Simulation summary

crystal & space group & case & method & remark & result & lab value \\
\hline
Y2Si2S7 & C2/m & - & BEEF-vdW & - & hole eff. mass (directional harmonic avg.) 1.026 m₀ & - \\
RbAuHgS2 & P-1 & Se substituting for S, 1 in 12 & hybrid DFT (HSE06) & - & calculated maximum bandgap in the neighbourhood of the Fermi energy 2.341 eV; calculated HOMO-LUMO gap 2.341 eV & - \\
Bi$_{4}$O$_{3}$(BO$_{3}$)$_{2}$ & P2$_{1}$/c & - & r²SCAN0 & - & enthalpy of formation -1.71 eV atom⁻¹ & - \\
CuCl & Pa-3 & - & r²SCAN + spin-orbit coupling & The undoped crystal's own electrons and holes change the coefficient by 10 μV/K or more up to 10¹⁸ per cm³ at 600 K and up to 10¹⁹ at 900 K, and the second set's often at heavier doping and lower temperature too. Those values, of which some even have their sign reversed, hang on the gap, and on giving electrons and holes the same relaxation time. r2SCAN usually makes a gap too narrow. HSE06 gives these bands a gap of 2.13 eV & undoped Seebeck coefficient at 600 K in the density-of-states scattering model -641 μV K⁻¹; undoped Seebeck coefficient at 900 K in the density-of-states scattering model -409 μV K⁻¹ & - \\
MgRh$_{2}$Al$_{2}$ & P4/mbm & - & DFT (r2SCAN) & - & mean Bader charge on magnesium atoms 1.56 e; mean Bader charge on rhodium atoms -2.59 e; mean Bader charge on aluminum atoms 1.81 e & - \\
Ba$_{2}$OF$_{2}$ & P4$_{2}$/mcm & - & DFT (r2SCAN) & - & mean Bader charge on barium atoms 1.57 e; mean Bader charge on oxygen atoms -1.39 e; mean Bader charge on fluorine atoms -0.88 e & - \\
calcium pentafluoroaluminate (CaAlF$_{5}$) & Immm & - & r²SCAN shifted to the HSE06 gap & - & long-wavelength refractive index 1.37; ε$_{∞}$ 1.89; n at 589 nm 1.38; optical birefringence (λ → ∞) 0.011; birefringence at 589 nm 0.011; Abbe number 120 & - \\
GaSnSe$_{3}$ & P$\bar{3}$1m & biaxial ε$_{∥}$ = +1.5%, (0001) plane & rVV10 & - & N(E) within ~0.2 eV of E$_{F}$ 0.123 states/eV per atom; strain energy per atom 4.188 meV atom⁻¹; average in-plane normal stress (+ tensile, − compressive) 1.588 GPa & - \\
BaSrSn$_{2}$ & Pmc2$_{1}$ & - & DFT (r2SCAN) & - & Sn–Sn nearest-neighbor distance 2.95 angstrom; d$_{NN}$(Ba–Sn) 3.51 angstrom; d$_{NN}$(Sr–Sn) 3.56 angstrom & - \\
V5Rh6Ge & Immm & - & DFT (r2SCAN) & - & enthalpy of formation -0.49 eV atom⁻¹ & - \\
InSbTe$_{3}$ & P2$_{1}$/m & at 300 kelvin & r²SCAN+rVV10 & - & κ$_{L}$ 1.2 W/(m·K); isotopically pure lattice thermal conductivity 1.2 W/(m·K); lattice thermal conductivity at a grain size of 100 nm 0.85 W/(m·K); lattice component of thermal diffusivity 0.92 mm²/s; volumetric heat capacity at constant volume 1.26 MJ/(m³ K); specific-heat-weighted anharmonic phonon linewidth in percent of frequency 3.8 & - \\
hexagonal digallium trisulfide & - & Zn$_{\mathrm{Ga}}$, 6a position (0.01, 0.33, 0), optimal growth conditions for forming this defect & r²SCAN with HSE06 band edges & further charges may be stable & E$_{form}$ (E$_{F}$ at midgap) 0.30 eV & - \\
Sr2PtH4 & I4/mmm & -1% biaxial strain in the (001) plane & hybrid DFT (HSE06) & - & lowest optical phonon frequency at Γ (imaginary shown as negative) 83.76 1/cm & - \\
scheelite SrWO4 & I41/a & - & DFT (LDA) & without LO-TO splitting & highest Γ-point phonon frequency 927 1/cm & highest zone-centre phonon 921 cm⁻¹ (room-temperature Raman scattering) \\
LaMg$_2$Sc & P4/mmm, no. 123 & - & DFT (r2SCAN) & - & free-carrier plasma frequency 3.12 eV; rms Fermi velocity ⟨v_F²⟩^(1/2) 3.20 ×10⁵ m/s; bulk resistivity × electron mean free path 17.3 ×10⁻¹⁶ Ω m²; minimum plasma frequency 3.05 eV; ħω_p (max) 3.26 eV; resistivity–mean free path product along the best axis 16.6 ×10⁻¹⁶ Ω m² & - \\
BaAg$_{2}$InSn & Imm2 & Sn-119 Mossbauer data & DFT (r2SCAN) & - & Sn isomer shift relative to CaSnO$_{3}$ or SnO$_{2}$ 1.98 mm/s; nuclear quadrupole splitting of Sn -0.52 mm/s; EFG V$_{zz}$ (Sn) 6.00 ×10²¹ V/m²; asymmetry parameter of the electric field gradient at Sn 0.49 & - \\
MgSnBr$_{6}$ & R$\bar{3}$ & biaxial ε$_{∥}$ = -1.5%, (0001) plane & HISS+SOC & - & volume 27.9 Å3/atom & - \\
ScMgAu$_{2}$ & Fm$\bar{3}$m & - & DFT (r2SCAN) & - & volume-specific absorption cross-section σ$_{abs}$/V of a small sphere in H₂O (400–700 nm) 31 μm²/μm³; volume-specific absorption cross-section σ$_{abs}$/V of a small sphere in H₂O (700–1350 nm) 2.7 μm²/μm³ & - \\
Li$_{2}$CdO$_{2}$ & P$\bar{3}$m1 & (10$\bar{1}$3) slab & DFT (r2SCAN) & - & specific surface energy 0.84 J/m^2 & - \\
CdHg2Zn3Te6 & Pmm2 & - & DFT (PBEsol) & without LO-TO splitting & highest Γ-point phonon frequency 186 1/cm & - \\
ScNiZn & Cmcm & - & DFT (r2SCAN) & - & enthalpy of formation -0.48 eV atom⁻¹ & - \\
La$_{2}$CuAu$_{4}$Al$_{3}$ & P$\bar{4}$m2 & - & DFT (r2SCAN) & - & ρλ product along the least favorable axis 33.3 ×10⁻¹⁶ Ω m² & - \\
Mg$_{2}$Pd$_{3}$Au$_{4}$ & C2/m & - & DFT (r2SCAN) & - & mean Mg Bader volume 5.5 Å3; mean Pd Bader volume 17.9 Å3; mean Au Bader volume 20.6 Å3 & - \\
Sr$_{2}$MgAg$_{7}$ & P$\bar{4}$m2 & - & DFT (r2SCAN) & metallic, and in good metals electrons carry most of the heat & K/G 4.39; longitudinal sound velocity 3.21 km/s; sound velocity v$_{T}$ (shear mode) 1.34 km/s; average sound velocity 1.52 km/s; T$_{Debye}$ 158 K; minimum lattice thermal conductivity 0.40 W/(m·K) & - \\
Ba$_{16}$Hf$_{7}$WO$_{32}$ & P4/mmm & - & DFT (PBEsol) & - & largest local moment 0.65 μB; magnetisation μ$_{0M}$ 0.00 T; energy by which FM order is favored over the best competing order -38 meV per magnetic atom & - \\
NdRhSi$_{3}$ & I4mm & - & DFT (r2SCAN) & - & Δ$_{SC}$ (no 4f moments) 0.26 meV; spread in the superconducting gap Δ (no 4f moments) 59 %; London penetration depth λ$_{L}$ without 4f magnetic moments 56 nm; ξ (no 4f moments) 340 nm; phonon-enhanced Sommerfeld coefficient 5.7 mJ/(K² mol of formula units); N(E$_{F}$) for both spins 0.32 per eV per atom & - \\
Sc2S3 & C2/c & at 600 K & DFT (r2SCAN) & - & lattice thermal conductivity along the a axis within a single 100 nm grain 1.8 W/(m·K); b-axis κ$_{ph}$ within one 100 nm crystallite 1.9 W/(m·K); c-axis κ$_{ph}$ within one 100 nm crystallite 2.3 W/(m·K) & - \\
CoRu4Al5 & P4/mmm & - & DFT (r2SCAN) & metallic, and in good metals electrons carry most of the heat & electronic thermal conductivity from the Wiedemann–Franz law at 300 K 78 W/(m·K); K/G 1.80; longitudinal sound velocity 6.86 km/s; sound velocity v$_{T}$ (shear mode) 3.87 km/s; average sound velocity 4.31 km/s; T$_{Debye}$ 546 K; minimum lattice thermal conductivity 1.5 W/(m·K) & - \\
ScPtAl$_{5}$ & P4/mmm & - & DFT (r2SCAN) & - & DOS at E$_{F}$ 0.29 per eV per atom & - \\
Mn$_{5}$Al$_{8}$ & R3m & - & WC & - & N(E) within ~0.4 eV of E$_{F}$ 0.664 states/eV per atom; spin polarization ratio near the Fermi energy -12.27 %; maximum local spin moment 1.006 μB & - \\
B$_4$Mn$_4$Y & P2/c, no. 13 & - & DFT (r2SCAN) & - & N_4d(E$_{F}$) of Y in states/(eV·Y atom) 0.22; N_3d(E$_{F}$) of Mn in states/(eV·Mn atom) 0.57; N_2p(E$_{F}$) of B in states/(eV·B atom) 0.090 & - \\
LiSrAs & P63/mmc & - & DFT (r2SCAN) & - & cell length a 4.480 angstrom; cell length c 8.189 angstrom; ρ 3.954 g cm⁻³; average nearest-neighbor distance 2.824 angstrom & - \\